Computed values

Sc<sub>5</sub>ZnSe<sub>4</sub> [#87] by DFT-r2SCAN → abs. cross section per particle volume (small sphere in water, 400–700 nm) 28 μm²/μm³, abs. cross section per particle volume (small sphere in water, 700–1350 nm) 8.0 μm²/μm³
cubic indium arsenide (100)/tetragonal barium titanate (100) by r²SCAN+rVV10 with HSE06 band edges → valence band offset E<sub>v</sub>(InAs) − E<sub>v</sub>(BaTiO<sub>3</sub>) 2.97 eV, conduction band offset E<sub>c</sub>(InAs) − E<sub>c</sub>(BaTiO<sub>3</sub>) -0.02 eV
Sb<sub>2</sub>S<sub>3</sub> [#14], holes by HSE06 + SOC → thermoelectric power at 600 K and a carrier density of 1e+18 cm⁻³ 691 μV K⁻¹, thermoelectric power at 600 K and a carrier density of 1e+19 cm⁻³ 493 μV K⁻¹, thermoelectric power at 600 K and a carrier density of 1e+20 cm⁻³ 298 μV K⁻¹, thermoelectric power at 600 K and a carrier density of 1e+21 cm⁻³ 122 μV K⁻¹
AlAu<sub>3</sub>Ca<sub>2</sub>Ge<sub>4</sub> [#115] by DFT-r2SCAN → shortest Au–Ge bond length 2.48 Å, shortest Al–Ge bond length 2.63 Å, shortest Ca–Au bond length 3.21 Å
InNi<sub>2</sub>SbO<sub>6</sub> [#146] by DFT-HSE06 → largest unsigned sphere-projected magnetic moment among nickel sites 1.70 Bohr magnetons; vs measured: ordered moment 1.89 μB (trigonal corundum-related Ni3TeO6 type, for Ni, 1.7 K, neutron powder diffraction)
Ta<sub>7</sub>GdO<sub>19</sub> [#188] by DFT-r2SCAN → percentage change in lattice constant a for a volume change of 1% 0.33, percent expansion of the c axis for 1% volume expansion 0.34
GaMnV [#107] by DFT-r2SCAN → DOS within ~0.2 eV of E<sub>F</sub> 0.960 states/eV per atom, mean magnitude of the group velocity on the Fermi surface 2.387 10⁵ m/s
amorphous Ta-Si-La-O (cation ratio Ta:Si:La = 63:24:13) by r²SCAN with HSE06's shift (remark: a learned potential made the glass) → calculated Tauc gap 4.87 eV, index of refraction at 633 nm 1.964
SnAuNaTe<sub>2</sub> [#13] by r²SCAN+rVV10 → calculated VBM–CBM gap 0.0 eV
Pt<sub>3</sub>Er<sub>4</sub>Nd<sub>3</sub> [#186] by DFT-r2SCAN → crystallographic density D<sub>x</sub> 10.29 g/cm³, E<sub>hull</sub> (compound itself excluded from the hull) 32 meV atom⁻¹, DOS at the Fermi level 1.01 per eV per atom
P<sub>4</sub>Se<sub>5</sub> [#33], (0 1 0) surface by r²SCAN+D4 → E<sub>surf</sub> 0.2 J m⁻²
L12 PdNi<sub>3</sub> by DFT-r2SCAN → plasma frequency 7.06 eV, Fermi-surface rms average of v<sub>F</sub> 4.30 ×10⁵ m/s, ρ<sub>0λ</sub> product 5.54 ×10⁻¹⁶ Ω m², spin polarisation of the current 26 %
full-Heusler SnPd<sub>2</sub>Lu by DFT-r2SCAN → crystallographic density D<sub>x</sub> 11.36 g/cm³, mean nearest-neighbor separation 2.886 Å, a 6.665 Å, mean Lu-site bond distance (CN = 8) 2.886 Å; vs measured: a = 6.64 Å (polycrystal, powder X-ray diffraction)
Ba<sub>6</sub>TeSe<sub>2</sub>S<sub>3</sub> [#12] by r²SCAN+rVV10 and r²SCAN → hole–LO-phonon Fröhlich coupling α<sub>h</sub> 2.68, E<sub>b</sub> (hole polaron) 71 meV, hole-polaron mass m<sub>pol</sub> 1.3 m_e, average ħω_LO 25 meV
Fe9Co2 [C2/m] by DFT-r2SCAN → net magnetization 2.5 μB/atom
ScY<sub>3</sub>C<sub>2</sub>S<sub>2</sub> [#156] by DFT-r2SCAN → electric field gradient (EFG) V<sub>zz</sub> at scandium nuclei 0.30 ×10²¹ V/m², η of the EFG at Sc 0.00, modulus of the scandium nuclear quadrupole coupling e²Qq/h 1.59 MHz, highest Sc NQR frequency 0.340 MHz